Calculated properties

crystal  symmetry  system  theory  result  experiment
La2MnPoO6  Fm-3m  -  PBE+U  cell volume per atom 15.0 Å3/atom  -
CaPbSb2I4  P3m1  -  r2SCAN+rVV10  conduction-band density of states effective mass 0.30 m₀; electron effective mass in the lightest direction 0.12 m₀; m*e along the heaviest axis 7.39 m₀; vertical energy gap from the conduction band edge to the next band up 0.76 eV; DOS effective mass md* for holes 1.33 m₀; smallest principal effective mass of holes 1.22 m₀  -
BiThN  P4/nmm  wavelength: 1064, thickness: 10  r2SCAN, from the optical spectrum  Drude plasma energy ħω_p 6.22 eV  -
KZr3C2O2  R-3m  -  PBEsol  total magnetic moment per atom 0.00 Bohr magnetons per atom  -
HgBrF  Pmmn  -  r2SCAN  ε∞ 4.03  -
CsGdSnS4  P21  -  r2SCAN+rVV10  site magnetic moment (max.) 6.98 Bohr magnetons; saturation magnetisation μ_0M_s 0.00 T; energy change from FM to the most stable non-FM ordering 0.0 meV per magnetic atom  -
KFe2As2  I4/mmm  -  r2SCAN  bulk modulus K 36 GPa  bulk modulus 40 GPa (tetragonal ThCr2Si2-type, powder, 300 K, high-pressure synchrotron XRD)
Sc2ZrS4  Cmmm  -  r2SCAN  minimum plasma frequency over polarization directions 3.82 eV; planar-surface αs 59 %; plasmonic figure of merit −ε′/ε″ at 633 nm 0.00; optical reflectance for 633 nm light 13 %; visible light transmission (VLT) at 10 nm film thickness 83 %; difference in %R between polarizations (λ = 633 nm) 8 points  -
CuGaSi2As4  I-42m  -  r2SCAN  cell volume per atom 21.1 Å3/atom  -
Bi2CdFeO6  R3  -  r2SCAN  total magnetic moment per atom 0.00 Bohr magnetons per atom  -
LiGe  P4/mmm  -  PBEsol with the coupling to phonons  electronic specific heat coefficient γ 2.23 mJ/(mol K²)  -
KMg2Zn2P3  R-3m  -  r2SCAN  cell volume per atom 21.6 Å3/atom  -